{"formula": "cubic ordered K0.5Na0.5H", "sg": "Fd-3m, #227", "xc": "DFT-HSE06", "theoretical bandgap [eV]": 4.34}
{"formula": "scheelite-type BaMoO4", "sg": "I41/a", "case": "at 12 GPa", "experimental value": "BaMoO4 (scheelite, I41/a): bulk modulus = 56 GPa (high-pressure synchrotron powder X-ray diffraction)", "xc": "DFT-PBEsol", "incompressibility [GPa]": 111}
{"formula": "cubic Cu3TaS4", "sg": "P-43m, #215", "xc": "DFT-r2SCAN", "cell volume per atom [A^3/atom]": 18.6}
{"formula": "monoclinic LiClF2", "sg": "C2, #5", "xc": "r2SCAN+rVV10", "modulus of elasticity in shear [GPa]": 10.4, "tensile modulus [GPa]": 27.5}
{"formula": "Na2S", "sg": "P63/mmc", "xc": "DFT-HSE06", "theoretical min. direct gap [eV]": 2.75}
{"formula": "hexagonal Ti2Ga", "sg": "P6_3/mmc, #194", "experimental value": "a = 4.51 Å (NiAs type)", "xc": "DFT-PBEsol", "a-axis lattice constant [angstrom]": 4.475, "unit-cell parameter c [angstrom]": 5.387, "volumetric mass density [g/cm^3]": 5.882, "mean nearest-neighbour distance [angstrom]": 2.620}
{"formula": "kotulskite (PdTe)", "case": "-0.75% biaxial strain in the (0001) plane", "experimental value": "unstrained PdTe (P63/mmc): volume = 21.17 Å³/atom (diffraction)", "xc": "PET-MAD-S 1.6 (machine-learned potential)", "cell volume per atom [A^3/atom]": 21.8}
{"formula": "tiemannite (HgSe)", "case": "at 8 GPa", "experimental value": "HgSe (F-43m) at ambient pressure: band gap = 0.0 eV (zero-gap material)", "xc": "AM05", "theoretical bandgap [eV]": 0.00}